Computed values

Calculations on intermetallic Sc₅CoIn₄ in P4/mmm with r²SCAN yield a volume-normalized absorption cross section of a small nanosphere in water (400–700 nm) of 14 μm²/μm³ and a volume-normalized absorption cross section of a small nanosphere in water (700–1350 nm) of 7.0 μm²/μm³. Calculations on NbIrSi₂ (niobium iridium silicide) in Pmc2₁ with GGA-PBEsol yield a frequency of the lowest Γ-point optical mode (negative values denote imaginary frequencies) of 86.49 cm-1, an electron-phonon coupling constant λ of 0.369 and a conduction-electron mean free path at 300 K of 4.035 nm. Calculations on Ga₂O₃ (gallium oxide) in Pbcn (+1% biaxial strain in the (010) plane, other dimensions held) with GGA-PBEsol yield a strain energy of 2.909 meV per atom and an average of the two in-plane principal stresses (tension taken as positive) of 4.808 GPa. Calculations on intermetallic CaLa₂Zn₆ in P6/mmm with PET-OMat-S (machine-learned potential) yield a Voigt–Reuss–Hill shear modulus of 17.88 GPa, a Hill-averaged Young's modulus of 47.39 GPa, a single-crystal elastic constant C11 of 89.89 GPa, a single-crystal elastic constant C12 of 44.69 GPa, a single-crystal elastic constant C13 of 32.53 GPa and a single-crystal elastic constant C33 of 43.98 GPa. Calculations on intermetallic Mn₈Ru in I4/mmm with r²SCAN yield an average atomic basin volume of manganese from Bader analysis of 13.3 Å^3 and an average atomic basin volume of ruthenium from Bader analysis of 18.5 Å^3. Calculations on intermetallic Ti₂Pt₂GaAl in P6̄m2 with r²SCAN yield a d ln μ/d ln V of the magnetic moment μ of 3.14 and an inverse volume compressibility of 164 GPa. Calculations on mobile electrons in SrMg₂Ga₂N₄ (strontium magnesium gallium nitride) in Cm with r2SCAN + spin-orbit coupling yield a maximum PF/τ at 300 K of 1.9 ×10¹⁰ W/(m K² s), a maximum PF/τ at 600 K of 5.2 ×10¹⁰ W/(m K² s) and a maximum PF/τ at 900 K of 9.3 ×10¹⁰ W/(m K² s). In the lab, Cu3N (cubic anti-ReO3, Pm-3m) shows a highest zone-centre phonon of 629.1 cm⁻¹ (film, FTIR reflectivity and transmissivity). Calculations on anti-ReO3 Cu₃N (+0.75% biaxial strain in the (001) plane) with GGA-PBEsol (remark: without LO-TO splitting) yield a highest-frequency Γ mode without LO–TO splitting of 687 cm-1. With r²SCAN, we obtain for NbAmCu₂Ba₂O₈ in P4/mmm an absolute value of the spin moment μS at the Cu site (SOC included) of 0.41 μB and an absolute value of the spin moment μS at the Am site (SOC included) of 5.17 μB. Calculations on Te₀.₈₄Si₀.₁₆ glass with r2SCAN+rVV10 (remark: a learned potential made the glass) yield a density of 5.121 g/cm³, a Young modulus of 18.598 GPa, a mean coordination number ⟨r⟩ of 2.460, an avg. bond length of 2.684 Å and a formation energy E_f of 0.072 eV atom⁻¹. Calculations on Ga₈As₇Sb in P4̄m2 with PET-OMat-S+D3(BJ) (machine-learned potential) yield a formation energy per atom of -0.25 eV atom⁻¹. With r2SCAN+rVV10, we obtain for Tl₃AgS₂ (thallium silver sulfide) in C2/m a normalized first moment of the occupied S 3p projected density of states about the VBM of -2.44 eV. With r²SCAN, we obtain for TiNbWN3 in Cm an electronic density of states near the Fermi level (within about 0.2 eV) of 0.070 states/eV per atom. Calculations on CsCuPdF₅ (cesium copper palladium fluoride) in Imma with r2SCAN+U yield an occupation n_5p per Cs atom of 6.0, a normalized first moment of the occupied Cs 5p projected density of states about the VBM of -7.21 eV, an occupation n_3d per Cu atom of 9.1, a normalized first moment of the occupied Cu 3d projected density of states about the VBM of -4.67 eV, an occupation n_4d per Pd atom of 8.4 and a normalized first moment of the occupied Pd 4d projected density of states about the VBM of -2.00 eV. With HSE, we obtain for Au₃As (gold arsenide) in Pmmn a theoretical band gap of 0.00 eV. Calculations on SrTiVO₅ (strontium titanium vanadium oxide) in C2/c with r²SCAN yield a magnetization of 0.11 T and an electron spin polarisation at εF of 100 %. When ZnGa2Te4 (I-4) is measured, the band gap is 1.35 eV (defect chalcopyrite, 298 K, structure assignment uncertain). Calculations on defect chalcopyrite ZnGa2Te4 in I-4 with DD-RSH-CAM with spin-orbit coupling yield a theoretical band gap of 1.78 eV. With HSE, we obtain for cubic perovskite NiAgF₃ a size of the largest magnetic moment inside any nickel atomic sphere of 1.74 μB. Calculations on a Se atom occupying a Ga site (Se(Ga)) in indium-gallium-zinc-oxygen glass (14.3 at.% In, 14.3 at.% Ga, 14.3 at.% Zn and 57.1 at.% O) (mean over sites) with HSE (remark: this method missed its lab check; a learned potential made the glass; often inside a band) yield an ε_vert(+2→+3) − E_VBM of -0.34 eV, a vertical charge transition level below the CBM, charge +2 to +3 of 3.08 eV, an ε_vert(+1→+2) − E_VBM of -0.32 eV and a vertical charge transition level below the CBM, charge +1 to +2 of 3.06 eV. With r²SCAN, we obtain for NiRu₃P₄ (nickel ruthenium phosphide) in Pm an elastic stiffness C46 of 5.3 GPa. Calculations on PdSnI₄ (palladium tin iodide) in C2/c with r2SCAN+rVV10 yield an occupation n_4d per Pd atom of 9.1, a normalized first moment of the occupied Pd 4d projected density of states about the VBM of -2.15 eV, an occupation n_5s per Sn atom of 2.0, a normalized first moment of the occupied Sn 5s projected density of states about the VBM of -5.39 eV, an occupation n_5p per Sn atom of 1.7 and an occupation n_5p per I atom of 5.2. Calculations on holes in CdP4 in P21/c with r2SCAN + spin-orbit coupling (remark: The undoped crystal's own electrons and holes change the coefficient by 10 μV/K or more up to 10¹⁹ per cm³ at 900 K, and the second set's often at heavier doping and lower temperature too. Those values hang on the gap, and on giving electrons and holes the same relaxation time. r2SCAN usually makes a gap too narrow. HSE06 gives these bands a gap of 1.03 eV) yield a maximum PF/τ at 300 K of 12 ×10¹⁰ W/(m K² s), a maximum PF/τ at 600 K of 34 ×10¹⁰ W/(m K² s) and a maximum PF/τ at 900 K of 56 ×10¹⁰ W/(m K² s). Calculations on intermetallic Ni₂Pt₃Ag in P3̄m1 with r²SCAN yield a ρλ along the worst axis of 12.9 ×10⁻¹⁶ Ω m² and a degree of spin polarization of the current of 15 %. With r²SCAN, we obtain for intermetallic ScPd₄CuGa₂ in P4/mmm an electric field gradient (EFG) Vzz at scandium nuclei of 0.29 ×10²¹ V/m², a η of the EFG at Sc of 0.00, a magnitude of the Sc quadrupole coupling constant of 1.57 MHz, a maximum scandium nuclear quadrupole resonance (NQR) frequency of 0.336 MHz, an electric field gradient (EFG) Vzz at palladium nuclei of -5.30 ×10²¹ V/m² and a η of the EFG at Pd of 0.85. Calculations on CsRb₂NpF₈ (cesium rubidium neptunium fluoride) in I4̄m2 with r²SCAN yield a magnetization of 0.096 T. With HSE, we obtain for the vacancy-Ge pair (V(La)–Ge(La)) in hexagonal La₂O₃ (remark: the host may rearrange around Ge_La–v_La(+1); Ge_La–v_La can rearrange into a lower defect) a net spin magnetic moment ms at defect charge +1 of 1 μB. Measurements on URhAl (P-62m) find a saturation moment per atom of 0.35 μB (single crystal, 2 K, SQUID magnetometry). With r²SCAN, we obtain for intermetallic URhAl in P6̄2m a total magnetic moment per atom of 0.00 μ_B/atom. With r2SCAN shifted to the HSE06 gap, we obtain for AgCu₄P₃O₁₂ in C2/c a refractive index extrapolated to infinite wavelength of 1.89, an ε_inf of 3.57, a 589 nm refractive index of 1.96, a static electronic birefringence of 0.245, a birefringence value (Δn) at λ = 589 nm of 0.309 and an Abbe's number of 13. With r²SCAN, we obtain for intermetallic Nb₆ZnIn in Cmmm an occupation n_5p per In atom of 2.4 and a barycentre of the filled part of the In 5p band referenced to the Fermi energy of -2.61 eV. When TiS3 (P21/m) is measured, the density is 3.25 g/cm³ (x-ray). Calculations on TiS₃ (titanium sulfide) in P2₁/m with optB86b-vdW yield a density of 3.25 g/cm³ and an E_hull (compound itself excluded from the hull) of -42 meV per atom. With r²SCAN, we obtain for intermetallic Y₂IrSn₄ in Amm2 a lightness (L*) of 77, a CIELAB a* (+ red, − green) of 0.00, a CIELAB yellow-blue coordinate b* of 0.00 and a C* (CIELAB color) of 0.00. Calculations on intermetallic Y₃Pt₂AuIn₃ in P6̄2m with r²SCAN yield an occupation n_5s per In atom of 1.2, a barycentre of the filled part of the In 5s band referenced to the Fermi energy of -5.93 eV, an occupation n_5p per In atom of 2.3 and a barycentre of the filled part of the In 5p band referenced to the Fermi energy of -2.65 eV.